When tetragonal Ca2Bi [I4/mmm] is calculated with PET-OMAD-S (machine-learned potential), the mean atomic volume is 32.0 Å^3/atom. In the lab, it shows a volume of 30.71 Å³/atom (diffraction).
We ran r²SCAN on YMg [Pm-3m] (on the lattice of YZn) and found that its average DOS within approximately ±0.2 eV of the Fermi level is 1.008 states/eV per atom, its mean Fermi speed is 3.308 10⁵ m/s, its Drude plasma energy ħω_p averaged over directions is 3.968 eV and its direction-averaged ρλ is 11.53 10⁻¹⁶ Ω m².
When Ga2AlAs3 [I-4m2] (+0.75% uniaxial strain along [100]) is calculated with PBE0, the calculated minimum direct band gap is 2.210 eV.
We ran LDA (VWN) on cubic BAs ((001) biaxial strain, ε = +1%) and found that its calculated electronic band gap is 0.92 eV. In experiments on unstrained BAs (zincblende, F-43m), the band gap is 1.82 eV.
When rhombohedral Cs4HgP2 [R-3m] is calculated with r²SCAN, the formation energy from the elements is -0.49 eV per atom.
We ran r²SCAN on rhombohedral RbIrPbH6 [R3m] and found that its crystal density is 6.01 g/cm^3 and its E_coh is 2.95 eV per atom.
We ran LDA on cubic HfAu2Zn [Fm-3m] and found that its average DOS within approximately ±0.2 eV of the Fermi level is 0.394 states/eV per atom.
We ran HSE06 on tetragonal Cu2GaAlTe4 [I-42m] and found that its calculated electronic band gap is 1.07 eV. Experiment gives Cu2GaAlTe4 (alloy, I-42d) a band gap of 1.65 eV (film, optical absorption).
We ran SevenNet-0 (machine-learned potential) on trigonal AuAg2In [P3m1] and found that its lowest zone-center optical phonon frequency (negative if imaginary) is 37.92 1/cm.
We ran r2SCAN+U on MgNiO2 [P2/m] and found that its net spin moment is 0.00 μB per atom.
We ran PBEsol on tetragonal ordered Sc0.5In0.5N [P-4m2] and found that its lowest zone-center optical phonon frequency (negative if imaginary) is 159.7 1/cm, its average ε∞ is 6.867 and its direction-averaged n(0) is 2.620.
When monoclinic Al4CO4 [Cm] is calculated with r2SCAN, with polar phonons by Feynman's polaron, the phonon-renormalised electron mass (Fröhlich polaron) is 0.475 m_0.